Simulation summary

| Compound | Space group | measured | Method | Cell volume per atom [Å³/atom] |
|---|---|---|---|---|
| tetragonal La$_{2}$CoTi$_{3}$O$_{10}$ | No. 119 | - | r2SCAN+U | 12.4 |
| rhombohedral Zn$_{2}$GeO$_{4}$ | No. 148 | volume 13.41 Å³/atom (diffraction) | HSEsol | 13.0 |
| hexagonal LiBeAs | No. 186 | LiBeAs (P4/nmm): volume 14.57 Å³/atom (diffraction) | PBEsol+D3(BJ) | 12.7 |
| rhombohedral Lu$_{3}$TeSe$_{2}$H$_{3}$ | No. 155 | - | PBEsol+D3(BJ) | 15.2 |